- Ag2CdVTe4 in I-42m, -1% uniaxial strain along [001]: HISS (remark: doubtful: it relaxed to a cell whose proportions differ from the given one's by over 8%) electronic density of states near the Fermi level (within about 0.2 eV) 0.258 states/eV per atom, spin polarisation near the Fermi level 78.20 %, largest atomic spin magnetic moment 2.090 Bohr magnetons, energy relative to the unstrained structure 0.264 meV per atom, uniaxial stress (tension positive) -0.231 GPa
- TlAgZrTe3 in P21/m: r²SCAN+rVV10 nearest-neighbour bond length d(Ag–Te) 2.77 Å, nearest-neighbour bond length d(Zr–Te) 2.84 Å, nearest-neighbour bond length d(Tl–Te) 3.41 Å
- ZnPtNi in Amm2, no. 38: r2SCAN maximum ρλ over the transport axes 15.2 ×10⁻¹⁶ Ω m², current spin polarization 29 %
- B6NP4As in P3m1: TPSS calculated lowest direct band-gap energy E_dir 0.312 eV
- Y3LaSe6(001) in P21/m, no. 11, terminated by half a layer of Y, with Se beneath: r²SCAN+rVV10 outward shift δz of outer Y atoms with respect to mid-slab -0.47 Å
- Y4GeTe4 in C2/m, at 600 K: r²SCAN+rVV10 phonon thermal conductivity 2.3 W/m-K, κL (isotopically pure) 2.3 W/m-K, phonon thermal conductivity κph in grains of size 100 nm 1.6 W/m-K, phononic thermal diffusivity 1.7 mm²/s, CV per unit volume 1.32 MJ/(m³ K), heat-capacity-weighted phonon–phonon linewidth in per cent of frequency 1.7
- Ca3GeSe4 in Pmm2: r²SCAN and r²SCAN+rVV10 refractive index na (E ∥ a) 3.014, nb 2.588, refractive index nc (E ∥ c) 2.750
- ordered PbZr0.25Ti0.75O3 in I4mm, no. 107, Pb-on-Zr antisite defect: r²SCAN with HSE06 band edges (2-/0) transition level above the valence band 1.86 eV, (2-/0) transition level below the conduction band 1.47 eV
- TaGeSi in P4/nmm, no. 129: r2SCAN Ta 5d projected DOS at the Fermi level (states/eV per Ta atom) 0.86, Ge 4s projected DOS at the Fermi level (states/eV per Ge atom) 0.016, Ge 4p projected DOS at the Fermi level (states/eV per Ge atom) 0.20, Si 3p projected DOS at the Fermi level (states/eV per Si atom) 0.082
- RbMnCl3·2H2O in P-1, no. 2: r²SCAN+U average volume per atom 16 Å³ per atom; vs expt.: volume 16.31 Å³/atom (diffraction)
- Ca2PdGe3 in P6/mmm, (10-10) surface, ending in half a plane of Ca over PdGe: r2SCAN surface energy per unit area 1.3 J m-2
- Zn3Ir2Ni in Cmmm, no. 65: r2SCAN formation energy -0.2 eV per atom
- Bi2BaO6 in P-31m, no. 162: HSE06 calculated direct band gap 2.86 eV; vs expt.: optical gap 1.93 eV (diffuse reflectance)
- Li8N2Se in I41md, no. 109, inner-shell 1s electrons of N atoms: HSE06 core-level-to-VBM binding energy difference 393.51 eV
- Ru2MgY2 in C2/c, no. 15: r2SCAN per-atom electron population of the occupied Y(4d) states 2.0, Y 4d-band center vs. EF (occupied states) -1.89 eV, per-atom electron population of the occupied Ru(4d) states 7.6, Ru 4d-band center vs. EF (occupied states) -1.92 eV
- Mn4Pd5Cu in Pmmm: r2SCAN bulk modulus B0 147 GPa
- yttrium(III) phosphate(001) in P21/c, no. 14, terminated by half a layer of O, with Y beneath, from the bulk band edges: r2SCAN valence band maximum below the vacuum level 7.9 eV
- CuY3GeSe7 in P63, no. 173, substitutional Cr impurity at the Cu site: r²SCAN with HSE06 band edges (remark: further charges may be stable) (1+/2+) double donor level above the valence band 1.09 eV, (1+/2+) double donor level below the conduction band 0.97 eV
- CmHO in F-43m, no. 216: r2SCAN total magnetic moment 0.00 μB per formula unit
- PtPdS2 in Pmmm, no. 47, conduction electrons: HSE06+SOC S at carrier concentration 1e+18 cm⁻³ and T = 900 K -543 uV/K, S at carrier concentration 1e+19 cm⁻³ and T = 900 K -428 uV/K, S at carrier concentration 1e+20 cm⁻³ and T = 900 K -244 uV/K, S at carrier concentration 1e+21 cm⁻³ and T = 900 K -98 uV/K
- MgS in P63mc, at 600 K: r2SCAN lattice thermal conductivity along the a axis within a single 100 nm grain 9.6 W/m-K, intragranular κ_lat along the b axis (grain size 100 nm) 9.6 W/m-K, lattice thermal conductivity κL of an individual 100 nm crystallite along the c axis 6.8 W/m-K
- MgCaSrSbAs in Cmc21, no. 36: r²SCAN+rVV10 energy above the hull (EAH) 41 meV per atom, E_coh per atom 3.53 eV per atom, crystal density 3.93 g/cc, ΔHf (incl. SOC) -1.161 eV per atom
- Fe6VGe in P4/mmm, no. 123: r2SCAN bare plasma frequency ωpl 4.13 eV, vF,rms 3.13 ×10⁵ m/s, λ × ρ0 11.3 ×10⁻¹⁶ Ω m², min. plasma freq. 3.26 eV, largest principal plasma frequency 4.50 eV, electrical resistivity times electron mean free path (ρ·λ) for transport along the best axis 9.91 ×10⁻¹⁶ Ω m²
- InZnGeAs3 in Cm, no. 8, substitutional Sb impurity at the Ge site, optimal growth conditions for forming the defect: r²SCAN+rVV10 with HSE06 band edges energy of defect formation with the Fermi level at the gap centre 0.42 eV